Simulation summary

Q: What does DFT-r2SCAN give for Cu₂CdGeSeS₃ in Cm?
A: The heat capacity at 50 K and constant volume is 62.4 J/(mol K), the heat capacity at 100 K and constant volume is 117.6 J/(mol K), the heat capacity at 200 K and constant volume is 168.0 J/(mol K), the heat capacity at 298 K and constant volume is 184.0 J/(mol K), the heat capacity at 600 K and constant volume is 195.2 J/(mol K) and the heat capacity at 1000 K and constant volume is 198.4 J/(mol K).

Task: estimate the DFT-r2SCAN result for Ir2ZnSi in Fm-3m.
Answer: formation energy relative to the convex hull 103 meV/atom, atomization energy per atom 5.53 eV atom⁻¹, electronic DOS g(E_F) 0.31 per eV per atom, unenhanced Sommerfeld coefficient γ 2.92 mJ/(mol K²), density 15.15 g/cm^3 and heat of formation with spin-orbit effects included -0.411 eV atom⁻¹

Q: What does DFT-PBEsol give for Nb₂O₅ in C2/m (remark: doubtful: a label or description may not fit the structure that was computed)?
A: The lowest zone-center optical phonon frequency (negative if imaginary) is 83.70 cm⁻¹, the direction-averaged CLTE at 300 K is -5.590 ×10⁻⁶ K⁻¹, the Grüneisen parameter at 300 K is -0.185, the heat capacity C_p at 300 K is 131.39 J/(mol K) and the standard entropy at 298.15 K is 153.44 J/(mol K).
Experiment gives Nb2O5 (P2/m) a linear thermal expansion coefficient of 3.73 10⁻⁶/K (powder, 295 to 1273 K, high-temperature X-ray diffraction). Experiment gives Nb2O5 (high-temperature form, P2/m) a heat capacity of 31.57 cal/(mol K) (298 K). Experiment gives Nb2O5 (monoclinic) a standard entropy of 137 J/(mol K) (298 K).

Q: What does DFT-r2SCAN give for Fe₅Co in C2/m?
A: The formation energy relative to the convex hull is 1 meV/atom, the atomization energy per atom is 4.77 eV atom⁻¹, the electronic DOS g(E_F) is 0.50 per eV per atom, the unenhanced Sommerfeld coefficient γ is 7.08 mJ/(mol K²) and the density is 8.10 g/cm^3.

Task: estimate the r²SCAN+rVV10 result for CuTe2 in P-3m1.
Answer: formation energy relative to the convex hull 31 meV/atom, atomization energy per atom 3.06 eV atom⁻¹, electronic DOS g(E_F) 0.50 per eV per atom, unenhanced Sommerfeld coefficient γ 3.51 mJ/(mol K²), density 7.59 g/cm^3 and heat of formation with spin-orbit effects included -0.016 eV atom⁻¹

Q: What does r²SCAN+rVV10 give for amorphous Zn72Al28 oxide (remark: a learned potential made the glass)?
A: The vibrational entropy at 300 K is 2.49 k_B per atom and the zero-point energy (ZPE) is 68.2 meV/atom.

Q: What does PET-OMAD-S (machine-learned potential) give for ordered GaP₀.₅As₀.₅ in P2₁/m?
A: The lowest zone-center optical phonon frequency (negative if imaginary) is 48.49 cm⁻¹, the direction-averaged CLTE at 300 K is 7.293 ×10⁻⁶ K⁻¹, the Grüneisen parameter at 300 K is 0.815, the heat capacity C_p at 300 K is 45.70 J/(mol K) and the standard entropy at 298.15 K is 61.68 J/(mol K).
In the lab, GaP0.5As0.5 (alloy, F-43m) shows a linear thermal expansion coefficient of 5.91 10⁻⁶/K (lattice constant measurements).

Q: What does r²SCAN, harmonic, at constant volume give for Pt8Ga7Sn8Sb in F-43m?
A: The C_V(298 K) from r2SCAN harmonic phonons is 578 J/(mol K).